LaRhSi (space group P213) by r2SCAN+rVV10 => calculated bandgap 0.00 eV [experiment: band gap = 0 eV (cubic, a metal, no gap)]
Pb2Hg2SSe3 (space group Cm) by PBEsol+U (remark: doubtful: the gap is so narrow that the bands may be crossed or inverted) => calculated bandgap 0.08 eV
K2CuF4 (space group Cmce) by HSE06 => calculated bandgap 4.64 eV
LaZn3Al (space group I4mm) by WC => calculated bandgap 0.00 eV
CsInSe2 (space group R-3m), spin-restricted by r2SCAN+rVV10 => calculated bandgap 1.68 eV [experiment: CsInSe2 (phase not stated): band gap = 2.81 eV]
Sc5ZrIn4 (space group P4/mmm), (110) surface, d_slab = 9.3 Å by HSE06 => calculated bandgap 0.00 eV
cubic BAs (space group F-43m) by HSE06+D3 => calculated bandgap 1.79 eV [experiment: band gap = 1.82 eV (zincblende)]
Ca4GeTeSe4 (space group I4/m) by HSE06 => calculated bandgap 1.82 eV
C3H9Cl3GaOP (space group Cc) by HSE06 => calculated bandgap 6.57 eV
Zr3N2 (space group R-3c) by HSE06 => calculated bandgap 0.00 eV
CaScPt2Zn2 (space group P-3m1) by r2SCAN => calculated bandgap 0.00 eV
hexagonal Pd2Si, (11-20) plane strained biaxially by -1% by HSE06 => calculated bandgap 0.00 eV [experiment: unstrained Pd2Si (P-62m): band gap = 0 eV (a metal, no gap)]
IrO(PO4) (space group C2/c) by HSE06 => calculated bandgap 0.00 eV
CsInTe2 (space group C2/c) by HSE06 => calculated bandgap 2.31 eV [experiment: CsInTe2 (I4/mcm): band gap = 2.16 eV]
Na3Sc(BO3)2 (space group P21/c) by r2SCAN => calculated bandgap 4.44 eV
CoMnAlO4 (space group P4122) by HSE06 => calculated bandgap 2.72 eV
Zn3N2 (space group P63/mmc) by HSE06 => calculated bandgap 0.49 eV [experiment: Zn3N2 (cubic anti-bixbyite, Ia-3): band gap = 1.15 eV (film, optical transmittance and reflectance)]
Y4Hf3ZrP4 (space group C2/m) by r2SCAN => calculated bandgap 0.00 eV
TlBi3O4I2 (space group Amm2) by HSE06 => calculated bandgap 2.36 eV
C6H4CdN2O4S3 (space group P212121) by HSE06 => calculated bandgap 3.95 eV
AgInTe2 (space group I-42m), (110) plane strained biaxially by +0.5% by HSE06 => calculated bandgap 1.70 eV [experiment: unstrained AgInTe2 (chalcopyrite, I-42d): band gap = 0.96 eV]
cubic Mg3As2 (space group Ia-3) by HSE06 => calculated bandgap 2.05 eV [experiment: band gap = 2.6 eV (cubic)]
AlZn2SbO6 (space group R3) by HSE06 => calculated bandgap 4.07 eV
TiVB4 (space group P6/mmm), 2:2 superlattice by OFR2 => calculated bandgap 0.00 eV